First-principles data

C13H15ClN2O4 (space group P-1); r2SCAN+rVV10; atomic volume 9 Å3/atom
Ba6ZnRu2O12 (space group C2/m); r²SCAN; atomic volume 16 Å3/atom
MoNi$_5$ (space group Cmmm), pressurized to 8 GPa; PET-OMAD-S (machine-learned potential); lowest optical-branch frequency at the BZ center (negative for an imaginary mode) 182.3 cm^-1
PdPt$_2$Ga$_2$ (space group R$\bar{3}$m); r²SCAN (remark: metallic, and in good metals electrons carry most of the heat); B/G 3.42; longitudinal sound velocity v$_L$ 4.21 km s⁻¹; transverse elastic wave velocity v$_t$ 1.93 km s⁻¹; average elastic wave velocity v$_m$ 2.17 km s⁻¹; Debye temperature 263 K; minimum lattice thermal conductivity κ$_{min}$ 0.74 W m-1 K-1
CuSeO$_4$ (space group P2$_1$/m), for T = 300 K; r²SCAN; median velocity of phonons carrying heat along the worst-conducting direction 1.8 km s⁻¹; median heat-carrier lifetime in the least thermally conductive direction 5.1 ps
C12H12Br4O2 (space group C2/c); r2SCAN+rVV10 shifted to the HSE06 gap; long-wavelength limit of the optical refractive index n$_∞$ 1.78; optical dielectric constant 3.19; refractive index n (λ = 589 nm) 1.82; long-wavelength Δn 0.135; birefringence at a wavelength of 589 nm 0.154; Abbe no. 29
PtTi13O28 (space group C2); r2SCAN+U; ΔH$_f$ -3.1 eV/atom
W$_2$NiIr$_9$ (space group P4/mmm); r²SCAN; W–Ir nearest-neighbor distance 2.64 angstrom; distance between nearest iridium atoms 2.71 angstrom; Ni–Ir nearest-neighbor distance 2.72 angstrom
MgAl4As4Se (space group R3m), on the lattice of CdAl4As4Se; GGA-PBEsol; lowest optical-branch frequency at the BZ center (negative for an imaginary mode) 39.03 cm^-1; average high-frequency dielectric constant 8.635; static refractive index n(0) averaged over directions 2.939; double refraction (n$_e$ − n$_o$) -0.068
Pr2USe5 (space group Pnma); r2SCAN+rVV10; b-axis hole effective mass 0.74 mₑ; m*$_h$,∥c 4.5 mₑ
Na2BaPuBr8 (space group P2/m); HSE; computed minimum direct band gap 1.17 eV
La$_4$Sn (space group Imma); r²SCAN; density of states at the Fermi level with spin-orbit coupling 1.17 per eV per atom
Ru2SbAs3 (space group Pm); HSE06 with spin–orbit coupling; relaxation-time-normalized conductivity at room temperature (undoped, third-highest principal value) 6.2e-06 ×10¹⁸ per Ω m s; relaxation-time-normalized conductivity at 600 K (undoped, third-highest principal value) 0.012 ×10¹⁸ per Ω m s; relaxation-time-normalized conductivity at 900 K (undoped, third-highest principal value) 0.20 ×10¹⁸ per Ω m s
CaCuSi$_4$O$_{10}$ (space group P4/ncc); r2SCAN+U; E$_{VBM}$ − E$_{VBM}$(opposite spin) 0.60 eV; spin splitting between the conduction band edges 1.79 eV
K2NiP2O6 (space group R-3m); r2SCAN+U; computed VBM–CBM gap 3.9 eV
AgIr2O5 (space group Pmma); r²SCAN (remark: the magnetic order is undecided); maximum local magnetic moment 0.10 μ_B; saturation magnetization 0.03 T; abs((N_↑ − N_↓)/(N_↑ + N_↓)) at E$_F$ 20 %; energy of the lowest non-ferromagnetic order relative to the ferromagnetic state 3.6 meV per magnetic atom
La$_4$GaTeSe$_2$ (space group P2/m); r2SCAN+rVV10; shear modulus G 30.5 GPa; elastic modulus 78.6 GPa; Poisson's ratio 0.29; calculated density 6.22 g/cm3; bulk modulus 62.6 GPa; universal elastic anisotropy index 2.9
Ta$_6$CN$_2$ (space group P$\bar{3}$1c); r2SCAN+rVV10; interfacial adhesion work W$_{adh}$ with Mg(0001) at the r²SCAN+rVV10 level 3.39 J/m²
KLiWO$_4$ (space group I$\bar{4}$); HSE; computed minimum direct energy gap 6.438 eV
c-BN, Mg–vacancy complex (Mg$_{\mathrm{B}}$–V$_{\mathrm{N}}$); HSE (remark: shallow levels aren't counted); max. stable charge state 2 e; lowest stable charge state q$_{min}$ -2 e
La$_2$CuRhO$_6$ (space group P$\bar{1}$); r2SCAN+U; Cu–O nearest-neighbor distance 1.97 angstrom; Rh–O nearest-neighbor distance 1.97 angstrom; La–O nearest-neighbor distance 2.40 angstrom
BaPbSO$_6$ (space group P312); DFT-LDA; lowest optical-branch frequency at the BZ center (negative for an imaginary mode) 63.34 cm^-1; average high-frequency dielectric constant 4.311; static refractive index n(0) averaged over directions 2.076
LiFe(SeO$_4$)$_2$ (space group C2/m); r2SCAN+U; shear modulus G 34.4 GPa; elastic modulus 81.3 GPa; Poisson's ratio 0.18; calculated density 3.96 g/cm3; bulk modulus 30.0 GPa; universal elastic anisotropy index 2.3
ZnIn2Te4 (space group I-4), electrons; r2SCAN with spin–orbit coupling; Seebeck coefficient S at T = 900 K and doping concentration 1e+18 cm⁻³ -603 uV/K; Seebeck coefficient S at T = 900 K and doping concentration 1e+19 cm⁻³ -412 uV/K; Seebeck coefficient S at T = 900 K and doping concentration 1e+20 cm⁻³ -244 uV/K; Seebeck coefficient S at T = 900 K and doping concentration 1e+21 cm⁻³ -115 uV/K
Sr$_2$NiPt$_4$Ga$_3$ (space group P$\bar{4}$m2); r²SCAN; average QTAIM charge of Sr 1.42 e; average QTAIM charge of Ni 0.10 e; average QTAIM charge of Pt -1.10 e; average QTAIM charge of Ga 0.49 e
C6H11NO3S (space group C2); r2SCAN+rVV10; average QTAIM charge of C 0.55 e; average QTAIM charge of H 0.15 e; average QTAIM charge of O -1.21 e; average QTAIM charge of N -1.31 e; average QTAIM charge of S -0.04 e
EuMnSbF (space group P4/nmm); r²SCAN; magnitude of the Mn quadrupole coupling constant 6.12 MHz; highest-frequency Mn NQR line 1.80 MHz; main component V$_{zz}$ of the EFG tensor at Sb -3.44 ×10²¹ V/m²; η$_Q$(Sb) 0.28; magnitude of the Sb quadrupole coupling constant 45.2 MHz; highest-frequency Sb NQR line 13.4 MHz
TlCe(SO$_4$)$_2$ (space group R$\bar{3}$m); r2SCAN+U; energy above hull (E$_{hull}$) 11 meV atom⁻¹; calculated density 5.21 g/cm3
α-K$_2$CO$_3$; rev-vdW-DF2; total magnetic moment per atom 0.0 μB/atom
CaZrSi$_2$O$_7$ (space group C2); r²SCAN; atomic volume 12 Å3/atom; vs experiment: volume = 12.38 Å³/atom (diffraction)
Ba$_2$AgSb (space group Fm$\bar{3}$m); HSE; computed minimum direct band gap 0.90 eV; computed fundamental gap including spin–orbit effects 0.47 eV; computed minimum vertical band gap in the presence of SOC 0.89 eV
C12H12BrPS (space group P-1); r2SCAN+rVV10; C–H nearest-neighbor distance 1.08 angstrom; distance between nearest carbon atoms 1.35 angstrom; C–P nearest-neighbor distance 1.78 angstrom; C–Br nearest-neighbor distance 1.87 angstrom; P–S nearest-neighbor distance 1.96 angstrom